Computed values

PBEsol predicts that chalcopyrite CuInTe2 (pressure: 1.5 GPa) has a shear modulus (Hill average) of 20.74 GPa, a Young's modulus (Hill average) of 55.62 GPa, an elastic constant C11 of 75.46 GPa, an elastic constant C12 of 50.41 GPa, an elastic constant C13 of 49.49 GPa and an elastic constant C33 of 74.47 GPa. In experiments on CuInTe2 (chalcopyrite, I-42d) at ambient pressure, the Young's modulus is 64 GPa (ultrasound). r2SCAN+rVV10 gives BiF4 (space group P4/nbm) a magnetic moment of 0.0 μB per atom. r²SCAN predicts that a (10-10)-oriented surface of wurtzite CdS (14.6 Å thick layer) has a surface electron affinity of 4.4 eV. Experimentally, CdS (P63mc) has a surface electron affinity of 4.5 eV (approximate value). r²SCAN gives Zr3Nb7C3 (space group P4/mmm) a calculated band gap of 0.0 eV. PBEsol gives hexagonal close-packed Ti a lowest optical phonon at the zone centre (negative if imaginary) of 127.8 cm⁻¹, a resistivity from phonons at 300 K (in the basal plane) of 52.80 μΩ cm, a resistivity from phonons at 300 K (along c) of 50.66 μΩ cm, an electron-phonon coupling constant λ of 0.653 and an electrons' mean free path at 300 K of 2.524 nm. Experimentally, it has a resistivity of 45.4 μΩ cm (hexagonal, single crystal, in the basal plane, 298 K), a resistivity of 48 μΩ cm (single crystal, along c, 273 K) and an electron–phonon coupling constant of 0.38 (empirical, from tunnelling, Tc and specific heat). HSE06 defect energies in mass action predicts that GaSe:Cd (N_Cd = 10^17 cm⁻³, T_growth = 750 °C, anion share = 1) (remark: in holes, at the solubility limit) has a log10 of the doping limit per cm³ of 15.64. PBE predicts that rock-salt ScN (space group Fm-3m) has a volume of 12 Å³ per atom. In the lab, ScN (Fm-3m) shows a volume of 10.94 Å³/atom (diffraction). PBEsol predicts that CaCd2P2 (space group P-3m1) has a shear modulus (Hill average) of 37.96 GPa, a Young's modulus (Hill average) of 95.02 GPa, an elastic constant C11 of 127.8 GPa, an elastic constant C12 of 44.21 GPa and an elastic constant C13 of 34.41 GPa. PBEsol predicts that ScVGeH (space group I4/mmm) has a resistivity at 300 K of a square wire 8 nm wide of 34.6 μΩ cm. r²SCAN gives Lu5YNiCu3 (space group Cm) a formation energy of -0.2 eV per atom. r2SCAN+rVV10 gives CaHgSn (space group P63mc) a density of 7.70 g/cm³, an energy above competing phases of -49 meV/atom, a cohesive energy of 2.77 eV/atom and a states at Fermi level of 0.11 per eV per atom. HSE06 gives Cu3NbSe3S (space group R3m) a calculated least direct gap of 2.80 eV. r2SCAN+rVV10 gives NaBiS2 (space group I41/amd) a calculated band gap of 1.0 eV. In the lab, NaBiS2 (alloy, Fm-3m) shows a band gap of 1.4 eV (nanostructure, optical absorption). PBEsol gives VRuRhZn (space group P4/nmm) a rise of pressure for each kelvin at fixed volume and 300 K by PBEsol of 5.91 MPa/K. r²SCAN gives Hg2As3Cl (space group C2/c) a density of 7.22 g/cm³, an energy above competing phases of -28 meV/atom and a cohesive energy of 2.08 eV/atom. r²SCAN predicts that BaPbSn2O6 (space group Cm) has a calculated smallest direct gap of 2.483 eV. HSE06 gives a sheet of PtS2 an ionization energy of 7.0 eV. vdW-DF-cx predicts that InBi (space group P4/nmm) has a volume of 29 Å³ per atom. When it is measured, the volume is 29.88 Å³/atom (diffraction). r²SCAN predicts that LiTi3N4 (space group C2/m) has a magnetic moment of 0.0 μB per atom. HSE06 predicts that CaY2Br6 (space group C2/m) has a calculated least direct gap of 1.29 eV. r²SCAN gives KCaH3 (space group Pnma) a formation energy of -0.5 eV per atom. r2SCAN+rVV10 gives NiSeS (space group P213) a magnetic moment of 0.0 μB per atom. r2SCAN+rVV10 gives Mg3NbON3 (space group Pm-3m) a volume of 10 Å³ per atom. PET-OMat-S (machine-learned potential) predicts that GaBAs2 (space group R3m) (+3% strain along [0001], no Poisson relaxation) has an energy relative to the unstrained cell of 9.449 meV/atom and a uniaxial stress, positive in tension of 5.251 GPa. r2SCAN+rVV10 predicts that WNiP2 (space group P63/mmc) has a density of 9.48 g/cm³, an energy above competing phases of -48 meV/atom, a cohesive energy of 5.62 eV/atom and a states at Fermi level of 0.23 per eV per atom. an independent-particle absorption spectrum (r2SCAN, shifted to HSE06's gap) predicts that Sn3O4 (space group Pccn) has a birefringence at 589 nm of 0.109, a refractive index at 589 nm of 2.30 and a calculated height of the onset of absorption above the band gap of 0.63 eV. r2SCAN+rVV10 predicts that AlNbO4 (space group Cmc21) has a magnetic moment of 0.0 μB per atom. PBEsol predicts that purple plague (AuAl2) (biaxially strained by -1% in the (001) plane) has a resistivity from phonons at 300 K (in the basal plane) of 5.853 μΩ cm, a resistivity from phonons at 300 K (along c) of 5.656 μΩ cm, an electron-phonon coupling constant λ of 0.327 and an electrons' mean free path at 300 K of 18.73 nm. As measured, unstrained AuAl2 (Fm-3m) has a resistivity of 8 μΩ cm (295 K, quoted from Jan et al.). As measured, unstrained AuAl2 (face-centred cubic, Fm-3m) has a resistivity of 7.9 μΩ cm. PBEsol predicts that InAl2AsSb2 (space group I-4m2) has a formation energy of -0.2 eV per atom. perturbation theory (r2SCAN) gives Na2ZnS2 (space group Ibam) (temperature: 300, bands: hse06, carriers: holes, doping: 19) an electronic permittivity, as AMSET was given it of 4.0. r²SCAN gives Re2CoNiSi2 (space group Cmcm) a magnetic moment of 0.0 μB per atom. r²SCAN predicts that Li2Tl (space group P6/mmm) has a volume of 19 Å³ per atom.